{"compound": "Ba(AsF6)2", "space_group": "P1", "system": "holes", "method": "HSE06+SOC", "remark": "The holes are so heavy that they may hop rather than move in bands, which the calculation assumes", "Seebeck coefficient (1e+18 cm⁻³ doping, 300 K) [μV K⁻¹]": 822, "Seebeck coefficient (1e+19 cm⁻³ doping, 300 K) [μV K⁻¹]": 624, "Seebeck coefficient (1e+20 cm⁻³ doping, 300 K) [μV K⁻¹]": 425, "Seebeck coefficient (1e+21 cm⁻³ doping, 300 K) [μV K⁻¹]": 223}
{"compound": "CaPu(BO3)2", "space_group": "R-3", "method": "DFT-r2SCAN", "net magnetic moment μ [Bohr magnetons per atom]": 0.40}
{"compound": "amorphous Si0.91Zr0.09O2", "method": "r2SCAN+rVV10", "remark": "a learned potential made the glass; the cells have voids; this method failed its lab check; its conductivities tend to be low", "Allen-Feldman thermal conductivity at room temperature [W/(m·K)]": 0.828, "thermal diffusivity κ/(ρc) at room temperature [mm²/s]": 0.495}
{"compound": "C10H16Ag2Br4N4", "space_group": "P21/c", "method": "r2SCAN+rVV10", "electric field gradient Vzz at Ag [×10²¹ V/m²]": -3.14, "η of the EFG at Ag": 0.41}
{"compound": "ThNi2Al3", "space_group": "P6/mmm", "method": "DFT-r2SCAN", "absorption cross section per unit volume of a small sphere in water from 400 to 700 nm [μm²/μm³]": 16, "absorption cross section per unit volume of a small sphere in water from 700 to 1350 nm [μm²/μm³]": 5.7}
{"compound": "La2Co3RhAs4", "space_group": "P-4m2", "method": "DFT-r2SCAN", "net magnetic moment μ [Bohr magnetons per atom]": 0.00}
{"compound": "La8Sn3Te4S", "space_group": "R-3m", "method": "r2SCAN+rVV10", "5d orbital population per La atom (occupied states)": 2.0, "lanthanum 5d band centre (filled states only, Fermi level at zero) [eV]": -2.54, "4f orbital population per La atom (occupied states)": 0.1, "lanthanum 4f band centre (filled states only, Fermi level at zero) [eV]": -1.86, "5s orbital population per Sn atom (occupied states)": 1.3, "tin 5s band centre (filled states only, Fermi level at zero) [eV]": -6.84}
{"compound": "W2Cu5Pt7Ni2", "space_group": "I-42m", "method": "DFT-r2SCAN", "unit-cell parameter a [Å]": 5.373, "c lattice constant [Å]": 15.17, "theoretical density [g cm⁻³]": 16.44, "mean nearest-neighbour distance [Å]": 2.637}
{"compound": "Sc8Fe2Pd", "space_group": "C2/m", "method": "DFT-r2SCAN", "electric field gradient Vzz at Fe [×10²¹ V/m²]": 1.07, "η of the EFG at Fe": 0.28, "electric field gradient Vzz at Pd [×10²¹ V/m²]": 21.2, "η of the EFG at Pd": 0.53, "Pd quadrupolar coupling magnitude [MHz]": 338, "maximum palladium nuclear quadrupole resonance (NQR) frequency [MHz]": 96.6}
{"compound": "In3Ga2P2Sb3", "space_group": "C2", "system": "-0.8% biaxial strain in the (010) plane", "method": "GW (G0W0@HSE06)", "theoretical E_gap [eV]": 1.00}
{"compound": "LiBaN", "space_group": "Pnma", "method": "DFT-r2SCAN", "average volume per atom [Å³/atom]": 18.6}
{"compound": "Mg6Au5In", "space_group": "Immm", "method": "DFT-r2SCAN", "width of the hyperbolic region [eV]": 0.00, "interband ε2 averaged over 800–2500 nm": 44}
{"compound": "Mg3NiO4", "space_group": "I4/mmm", "method": "r2SCAN+U", "average volume per atom [Å³/atom]": 9.3}
{"compound": "wurtzite AlN", "space_group": "P63mc", "system": "interstitial O", "method": "DFT-HSE06", "donor level (+1/0) above Ev [eV]": 1.10, "donor level (+1/0) below Ec [eV]": 4.49, "transition level (0/-2) above Ev [eV]": 3.33, "transition level (0/-2) below Ec [eV]": 2.27}
{"compound": "Ac2Br5", "space_group": "P21/m", "method": "r2SCAN+rVV10", "average Bader volume of Ac [Å3]": 27.5, "average Bader volume of Br [Å3]": 36.6}
{"compound": "Rb2TiF6", "space_group": "P63mc", "system": "neutral Ti vacancy, Ti-rich", "method": "DFT-r2SCAN", "Δμ_tot [Bohr magnetons]": 0.0}
{"compound": "AgAl5Te8", "space_group": "P-42m", "method": "r2SCAN+SOC", "remark": "The undoped crystal's own electrons and holes change the coefficient by 10 μV/K or more up to 10¹⁸ per cm³ at 900 K, and the second set's often at heavier doping and lower temperature too. Those values hang on the gap, and on giving electrons and holes the same relaxation time. r2SCAN usually makes a gap too narrow. HSE06 gives these bands a gap of 1.63 eV", "number density of carriers of each sign without doping at 900 K [cm⁻³]": 7.4e+16}
{"compound": "6H-strontium manganite", "method": "r2SCAN+U and HSE06", "remark": "has imaginary modes", "ε∞": 5.81, "n": 2.41, "birefringence δ": 0.203, "reflectance in the transparent region below the gap": 0.171, "optical polarizability [Å³ per formula unit]": 8.38, "wavenumber of the highest-lying longitudinal polar phonon [cm⁻¹]": 810, "observed": "SrMnO3 (cubic perovskite, Pm-3m): electronic permittivity = 7.6 (ceramic, 300 K, infrared reflectivity above the phonon frequencies)"}
{"compound": "BaMg2Al2", "space_group": "I4/mmm", "method": "DFT-r2SCAN", "average volume per atom [Å³/atom]": 27.6}
{"compound": "AlB2-type zirconium diboride", "system": "+2% uniaxial strain parallel to [0001]", "method": "DFT (LDA)", "N(E) within ~0.2 eV of EF [states/eV per atom]": 0.101, "strain energy Es [meV atom⁻¹]": 4.702, "uniaxial stress (+ tensile, − compressive) [GPa]": 8.076}
{"compound": "α-yttrium pyrosilicate", "method": "DFT-r2SCAN", "bandgap pressure coefficient αP [meV/GPa]": 29.5, "theoretical volume deformation potential of the band gap aV [eV]": -3.98, "theoretical dE_g^dir/d ln V [eV]": -4.45, "bulk modulus −V(∂P/∂V) [GPa]": 135, "observed": "Y2Si2O7 (γ, P21/c): bulk modulus = 112 GPa (ceramic)"}
{"compound": "NbVFe4", "space_group": "F-43m", "method": "DFT-r2SCAN", "average Bader volume of Nb [Å3]": 14.7, "average Bader volume of V [Å3]": 11.4, "average Bader volume of Fe [Å3]": 13.0}
{"compound": "P-3m1 La2O3(0001) on I-42d MgSiAs2(110)", "method": "r2SCAN+rVV10", "W_sep [J m-2]": 0.90, "smallest cross-interface atomic separation [Å]": 1.65, "interfacial dipole [eV]": -0.78}
{"compound": "Mg2ScS3", "space_group": "P-3m1", "method": "DFT-r2SCAN", "average volume per atom [Å³/atom]": 17.6}
{"compound": "MnRhSb", "space_group": "F-43m", "method": "SevenNet-l3i5 (machine-learned potential)", "average volume per atom [Å³/atom]": 19.0, "observed": "volume = 19.34 Å³/atom (diffraction)"}
{"compound": "Co2RhTe6", "space_group": "C2/m", "method": "DFT-r2SCAN", "average volume per atom [Å³/atom]": 22.8}
{"compound": "B1 holmium monoselenide", "method": "DFT-r2SCAN", "bulk elastic modulus [GPa]": 91}
{"compound": "CaY2RhO6", "space_group": "P21/c", "method": "DFT-r2SCAN", "remark": "has imaginary modes; without LO-TO splitting", "highest optical phonon frequency at Γ [cm⁻¹]": 653}
{"compound": "Sc5Ge4", "space_group": "Pnma", "method": "DFT-PBEsol", "mean formation energy of a set of vacancies [eV]": 1.52}
{"compound": "Ge(111) covered by Ru2P", "method": "r2SCAN with HSE06 band edges", "remark": "this method failed its lab check", "barrier height ΦBn [eV]": 0.57, "barrier height ΦBp [eV]": 0.09}
{"compound": "Ba2Mn2FeCoP4", "space_group": "C222", "system": "P = 6 GPa", "method": "HLE17", "N(E) within ~0.2 eV of EF [states/eV per atom]": 0.654}
{"compound": "La3ZnAlS7", "space_group": "P63", "method": "r2SCAN+rVV10", "modulus of rigidity [GPa]": 32, "tensile modulus [GPa]": 81}